DFT results

| Compound | Symmetry | Case | experiment | Functional | Volume [Å³ per atom] |
|---|---|---|---|---|---|
| Y2Rh2In3 | C2/m | - | - | r²SCAN | 22 |
| LaMg6Ni6 | Immm | - | - | r²SCAN | 16 |
| NaInBi | P4/nmm | - | - | r2SCAN+rVV10 | 33 |
| TiMgRh | I4/mmm, no. 139 | substitutionally disordered alloy | - | r²SCAN | 16 |
| monoclinic FrAu2CuSe2 | C2/m, no. 12 | -2% uniaxial strain along [010] | - | GGA-PBEsol | 31 |
| scheelite lanthanum niobate | - | - | LaNbO4 (C2/c): volume = 13.85 Å³/atom (diffraction) | GGA-PBEsol | 14 |
| monoclinic Na3NiPd2O6 | C2/m, no. 12 | - | - | r2SCAN+U | 11 |
| orthorhombic Sc6Ir5Cu | Immm, no. 71 | - | - | r²SCAN | 17 |
| tetragonal NaSr2Co8Al6Ge2 | P4/mmm, no. 123 | - | - | r²SCAN | 17 |
| cubic Mn2CoAl | F-43m, no. 216 | - | - | MS2 | 13 |
| CdFeF5 | C2/c | - | - | r2SCAN+U | 14 |
| rhombohedral CdGaSbS | R3m, no. 160 | - | - | r²SCAN | 27 |